When Rb3PdH5 [P4/mbm] is calculated with DFT (r2SCAN), the highest vibration at Γ, without the longitudinal shift is 1893 cm⁻¹, the frequency of the strongest infrared line is 1520 cm⁻¹, the share of the strongest infrared line in the strength of all is 28 %, the strength of the strongest infrared line is 2362 km/mol per formula unit and the strength per volume of all the infrared lines is 46.31 km/mol per Å³. We ran DFT (r2SCAN) on rock-salt SnSb and found that its elastic Debye temperature is 227.2 K. When SnSb (rhombohedral, incommensurately modulated superlattice, R-3m) is measured, the Debye temperature is 208 K (calorimetric, specific heat). We ran DFT (r2SCAN) on Zn2CuLi [P4/mmm] and found that its density is 6.40 g/cm³, its energy above competing phases is 43 meV/atom, its cohesive energy is 2.24 eV/atom and its states at Fermi level is 0.23 per eV per atom. We ran r²SCAN, from the optical spectrum on CoPdO2 [P63/mmc] and found that its plasma energy of the free electrons is 3.74 eV. Experimentally, CoPdO2 (R-3m) has a plasma energy of 0.285 eV (along c, at room temperature, from a fit to reflectance spectra, on a single crystal). We ran revPBE on PtAgW2 [Pmm2] and found that its density of states within about 0.2 eV of the Fermi level is 0.521 states/eV per atom and its mean Fermi velocity is 4.082 10⁵ m/s. When CoS [P42/mnm] is calculated with DFT (r2SCAN), the density is 4.08 g/cm³, the energy above competing phases is 28 meV/atom and the cohesive energy is 4.29 eV/atom. Experimentally, CoS (P63/mmc) has a density of 5.95 g/cm³ and a cohesive energy of 805 kJ/mol (heats of formation). When Cu2La2I [P63/mmc] is calculated with r²SCAN+rVV10, the formation energy is -0.7 eV per atom. We ran G0W0@r²SCAN on ilmenite-type NiMnO3 [R-3] (start: r²SCAN) and found that its band gap by G0W0 from r2SCAN is 2.45 eV, its least direct gap within one spin by G0W0 from r2SCAN is 2.49 eV, its splitting of the conduction edge between the spins by G0W0 from r2SCAN is 0.07 eV and its splitting of the valence edge between the spins by G0W0 from r2SCAN is 0.28 eV. Experimentally, NiMnO3 (rhombohedral, R-3) has a band gap of 2.2 eV (nanostructure, UV-visible absorption). When RuAcGe [P4/nmm] is calculated with DFT (r2SCAN), the density is 9.22 g/cm³, the energy above competing phases is -17 meV/atom, the cohesive energy is 5.22 eV/atom and the states at Fermi level is 0.72 per eV per atom. We ran DFT (PBE) on the (110) facet of CsCl-type RhY and found that its surface energy is 1.3 J/m². We ran DFT (PBE) on NiMgLa2O6 [R-3] and found that its calculated least direct gap is 1.24 eV. We ran hybrid DFT (HSE06) on double perovskite TaYBa2O6 [Fm-3m] and found that its volume is 15 Å³ per atom. When α-Ga2O3 (uniaxially strained by +2% along [0001]) is calculated with PET-OMAD-S (machine-learned potential), the energy relative to the unstrained cell is 3.275 meV/atom and the uniaxial stress, positive in tension is 5.361 GPa. We ran HSEsol on ZnNaP [P4/nmm] and found that its calculated least direct gap is 1.67 eV, its density is 3.59 g/cm³ and its energy above competing phases is -98 meV/atom. We ran r²SCAN+D3 on BaZrTeSe2 [Pnma] and found that its formation energy is -1.8 eV per atom. When NaAu3 [R-3m] is calculated with DFT (r2SCAN), the density is 12.56 g/cm³, the energy above competing phases is 8 meV/atom, the cohesive energy is 3.13 eV/atom and the states at Fermi level is 0.23 per eV per atom.